Computed values

formula, symmetry, method, remark, volume [Å³ per atom], lab value
cubic Mg₃Li₁₂Si₄, I4̄3d, r²SCAN, -, 16.0, volume 16.06 Å³/atom (diffraction)
NbPd2Zn, P4/mmm, r²SCAN, -, 15.0, -
orthorhombic CaTlCsO₃, Cmcm, r2SCAN0, -, 18.2, -
tetragonal iron trigallide (FeGa₃), P4₂/mnm, LAK, -, 16.2, volume 16.12 Å³/atom (diffraction)
orthorhombic silica (SiO₂), C222₁, r²SCAN, -, 14.9, volume 15.08 Å³/atom (diffraction)
rhombohedral Bi₂CaSrO₆, R3, r²SCAN, doubtful: this method may have relaxed the cell to another structure than the given one, 15.5, -
NaAg(BF4)2, R-3, r²SCAN, -, 11.4, -
alpha-Ti, P63/mmc, LDA, -, 16.1, volume 17.64 Å³/atom (diffraction)